Simulation summary

According to r²SCAN+rVV10, triclinic C₁₇H₂₀N₂O [P1] has a volume of 8.6 Å³ per atom. In experiments on it, the volume is 9.03 Å³/atom (123 K, diffraction).
According to DFT-HSE06, triclinic K₄H₄TeS₃ [P1] has a volume of 24.0 Å³ per atom.
According to r²SCAN+rVV10, C4H6N2OS [P212121] has a volume of 9.9 Å³ per atom. Experiment gives C4H6N2OS (P212121) a volume of 10.69 Å³/atom (293 K, diffraction).
According to DFT-r2SCAN, trigonal Ti₃SbGa₂N₂ [P3m1] has a volume of 15.6 Å³ per atom.
According to r²SCAN+D3(BJ)-ATM, monoclinic C₁₀H₁₀Cl₄N₂Zn [P2₁/c] has a volume of 12.3 Å³ per atom. In experiments on it, the volume is 12.59 Å³/atom (173 K, diffraction).
At the DFT-r2SCAN level, Mn3CAs [Cmcm] shows a volume of 12.3 Å³ per atom.
According to DFT-r2SCAN, monoclinic IrCuSi₂ [C2/m] has a volume of 15.1 Å³ per atom.
At the DFT-r2SCAN level, orthorhombic RbNbO₂F₂ [Ama2] shows a volume of 17.2 Å³ per atom.